2H-LiNbS<sub>2</sub> [No. 194], p-type transport / HSE06+SOC / thermoelectric power at 600 K and a carrier density of 1e+18 cm⁻³: 501 μV K⁻¹ / thermoelectric power at 600 K and a carrier density of 1e+19 cm⁻³: 305 μV K⁻¹ / thermoelectric power at 600 K and a carrier density of 1e+20 cm⁻³: 135 μV K⁻¹
Mg<sub>2</sub>Si<sub>2</sub>As<sub>3</sub>P [No. 5], substitutional Ni impurity at the Mg site / r²SCAN with HSE06 band edges / zero-phonon line for hole capture in charge state -1: 1.15 eV / lattice relaxation energy for hole capture by the -1 charge state: 0.15 eV / mean phonon energy E<sub>ph</sub> for capture of a hole by the -1 charge state: 28 meV / HR factor S, lower limit (h⁺ capture, charge state -1): 5.5 / classical NMP hole-capture barrier (initial charge state -1): 1.64 eV / free-to-bound emission peak (radiative hole capture, initial q = -1): 1.00 eV
InGa<sub>2</sub> [No. 194] / r2SCAN / mean In Bader volume: 23.9 Å3 / mean Ga Bader volume: 19.6 Å3
Co<sub>4</sub>B<sub>6</sub>O<sub>13</sub> [No. 217] / r²SCAN+U / Co-projected ⟨ω<sub>ph</sub>⟩: 218 1/cm / B-projected ⟨ω<sub>ph</sub>⟩: 849 1/cm / O-projected ⟨ω<sub>ph</sub>⟩: 587 1/cm
BaCN<sub>2</sub> (barium cyanamide) [No. 140] / the study of doping limits (r²SCAN, against HSE06's band edges) / n-type doping limit below the CBM: -0.48 eV / p-type Fermi-level pinning energy above the valence-band maximum: 1.58 eV
BaPt<sub>4</sub>In [No. 216], neutral antisite In on the Pt sublattice, 24-atom host supercell, chemical potentials taken from the elemental phases / r2SCAN / formation enthalpy: 0.2 eV
RbAgAuBr<sub>6</sub> [No. 1] / r²SCAN+rVV10 / electron DOS mass m<sub>de</sub>: 3.3 m0 / N<sub>c</sub> at 300 K: 1.5e+20 cm^-3 / energy of the next same-spin conduction band above the lowest conduction band: 0.61 eV / separation between the spin-up and spin-down conduction band minima: 0.65 eV / m<sub>h</sub>*: 4.1 m0 / hole density-of-states effective mass: 4.0 m0
Fe<sub>3</sub>CoPtNi [No. 99] / r2SCAN (remark: doubtful: it includes the strain energy of another functional's geometry) / formation energy: -0.1 eV/atom
Rh<sub>2</sub>IrSn<sub>4</sub> [No. 12] / r2SCAN / modulus of elasticity in shear: 32.6 GPa / modulus of elasticity in tension: 88.1 GPa / ν: 0.35 / crystal density: 9.84 g/cm³ / bulk modulus: 93.0 GPa / universal anisotropy index A^U: 4.5
MgCdZn<sub>2</sub>O<sub>4</sub> [No. 111] / SevenNet-0 (machine-learned potential) / frequency of the lowest Γ-point optical mode (negative values denote imaginary frequencies): 105.9 1/cm
Ca3Ag8In [R3m] / r2SCAN / modulus of elasticity in shear: 23.0 GPa / modulus of elasticity in tension: 61.8 GPa / ν: 0.34 / crystal density: 7.15 g/cm³ / bulk modulus: 65.9 GPa / universal anisotropy index A^U: 0.45
LiN<sub>3</sub> (lithium azide) [No. 12] / rev-vdW-DF2 / bulk elastic modulus: 38 GPa [experimental value: bulk modulus = 19.1 GPa (equation of state)]
Sr<sub>2</sub>MgZn<sub>2</sub> [No. 15] / r2SCAN / V<sub>zz</sub> at the Sr nucleus: 3.71 ×10²¹ V/m² / EFG asymmetry parameter η at the Sr site: 0.65 / absolute value of the nuclear quadrupole coupling constant of strontium: 27.4 MHz / highest Sr NQR frequency: 4.40 MHz / V<sub>zz</sub> at the Mg nucleus: 0.47 ×10²¹ V/m² / EFG asymmetry parameter η at the Mg site: 0.99
BiIn<sub>3</sub>S<sub>6</sub> [No. 11], p-type transport / HSE06+SOC / thermoelectric power at 600 K and a carrier density of 1e+18 cm⁻³: 668 μV K⁻¹ / thermoelectric power at 600 K and a carrier density of 1e+19 cm⁻³: 470 μV K⁻¹ / thermoelectric power at 600 K and a carrier density of 1e+20 cm⁻³: 273 μV K⁻¹ / thermoelectric power at 600 K and a carrier density of 1e+21 cm⁻³: 112 μV K⁻¹
I4/mmm Ba2ZnN2(101) on P-1 Fe3Al2Si3(001) / r²SCAN+rVV10 with HSE06 band edges / valence-band offset (film minus the substrate): -1.20 eV / conduction-band offset (film minus the substrate): -1.02 eV
MgZrGa<sub>2</sub> [No. 123] / vdW-DF-C09 (remark: without LO-TO splitting) / ω<sub>max</sub>(Γ): 304 1/cm
Sr<sub>4</sub>PdAg<sub>2</sub> [No. 12] / r2SCAN / absorptive part of the interband relative permittivity at 3 eV: 3.6 / absorptive part of the interband relative permittivity at 5 eV: 2.5
InTlSe<sub>2</sub> [No. 160] / PBEsol / frequency of the lowest Γ-point optical mode (negative values denote imaginary frequencies): 47.60 1/cm
Mo<sub>5</sub>SiP<sub>2</sub> [No. 71] / r2SCAN / N(E<sub>F</sub>): 0.59 per eV per atom
AgBi2PuO8 [C2/m] / r2SCAN / ⟨q<sub>Bader</sub>⟩(Ag): 1.20 e / ⟨q<sub>Bader</sub>⟩(Bi): 2.07 e / ⟨q<sub>Bader</sub>⟩(Pu): 2.76 e / ⟨q<sub>Bader</sub>⟩(O): -1.01 e
MnV2O4 [Fd-3m] / revPBE / formation energy: -1.9 eV/atom
NaLi<sub>3</sub>B<sub>2</sub>F<sub>10</sub> [No. 12], biaxial ε<sub>∥</sub> = +1%, (001) plane / r2SCAN / frequency of the lowest Γ-point optical mode (negative values denote imaginary frequencies): 47.29 1/cm
BaSiAs2 [I-42d], temperature: 600, bands: hse06, carriers: holes, doping: 19 / r²SCAN's bands fitted to HSE06's (with spin-orbit coupling) / bandgap of the input band structure (HSE06 with SOC): 0.87 eV
Al(TeO3)F [P21/c] / r2SCAN / highest infrared-active longitudinal optical mode frequency: 836 1/cm